DFT results

At the r2SCAN level, the potassium lead titanium oxide K2Pb2Ti2O7 (P-3) shows a calculated minimum direct band gap with spin-orbit coupling of 3.46 eV. According to r²SCAN+U, NiNb2O6 (P42/mnm) has a ΔEf of -2.6 eV/atom. At the r²SCAN+rVV10 level, Bi2PoTe2 (C2/m) shows a V/N of 36 Å^3/atom. According to r²SCAN + spin-orbit coupling, the cadmium beryllium telluride Cd3BeTe4 (I-42m) has an undoped electrical conductivity over relaxation time at 900 K of 0.00046 ×10¹⁸ per Ω m s. At the r²SCAN+rVV10 shifted to the HSE06 gap level, the lithium uranium iodide LiUI6 (P-31m) shows a n(E ⊥ c) at 589 nm of 2.62 and a c-axis refractive index at 589 nm of 2.97. According to HSE06, sodium at the lithium position in lithium copper titanium telluride LiCu3TiTe4 (P-43m) (1 in 4) has a calculated largest energy gap near the Fermi level of 1.827 eV and a calculated energy gap between occupied and unoccupied states of 1.827 eV. In the lab, undoped LiCu3TiTe4 (P-43m) shows a band gap of 1.34 eV (powder, diffuse reflectance). At the HSE06 level, the Nb-V-Mn compound NbV4Mn5 (P4/mmm) shows an average DOS within approximately ±0.2 eV of the Fermi level of 0.184 states/eV per atom. At the r2SCAN level, SrCu2GeSe4 (I222) shows a V/N of 24 Å^3/atom.